First-principles data

CsHg2GaS4 [I-42m] by r2SCAN+rVV10 => calculated energy band gap 0.00 eV
LaSe [Fm-3m], on the lattice of LaSb by DFT-PBEsol => calculated energy band gap 0.00 eV; vs experiment: unstrained LaSe (NaCl type, Fm-3m): band gap = 0 eV (a metal, no gap)
Ge2In6O9Pt [#225], +0.5% biaxial strain in the (001) plane by HSE06@PBE => calculated energy band gap 2.23 eV
PbBiF5 [P4/nmm] by hybrid DFT (HSE06) => calculated energy band gap 6.33 eV
InN2Sc [#123] by DFT-PBE => calculated energy band gap 0.45 eV
thallium antimony disulfide [#6] by rev-vdW-DF2 => calculated energy band gap 0.61 eV; vs experiment: TlSbS2 (P-1): band gap = 1.42 eV (thermal gap, conductivity vs temperature)
PaRbSe3 [#221] by HSE06 with spin-orbit coupling => calculated energy band gap 1.27 eV
Ag2NaS4Ta [#111] by hybrid DFT (HSE06) => calculated energy band gap 2.78 eV
potassium fluoride [#225] by DFT-PBE => calculated energy band gap 5.96 eV; vs experiment: band gap = 10.5 eV
C2TaW [#12], -1.5% biaxial strain in the (001) plane by DFT (LDA) => calculated energy band gap 0.00 eV
rocksalt sodium bromide, +2% uniaxial strain along [001] by GW (G₀W₀@LDA) => calculated energy band gap 6.50 eV; vs experiment: unstrained NaBr (rock-salt, Fm-3m): band gap = 7.5 eV (approximate)
Sb2S6O21 [P-1] by r2SCAN+rVV10 => calculated energy band gap 4.99 eV
F4I2MnSr2 [#139] by r2SCAN+rVV10 => calculated energy band gap 2.08 eV
silver aluminum disulfide [#156] by HSE06@PBE => calculated energy band gap 2.89 eV; vs experiment: AgAlS2 (I-42d): band gap = 3.13 eV (single crystal, room-temperature gap)
B3 aluminum monophosphide, +1.6% uniaxial strain along [001] by GW (G₀W₀@PBE) => calculated energy band gap 2.29 eV; vs experiment: unstrained AlP (zincblende, F-43m): band gap = 2.43 eV (300 K, indirect)
Co2P2RhTc [#31] by r2SCAN+rVV10 => calculated energy band gap 0.00 eV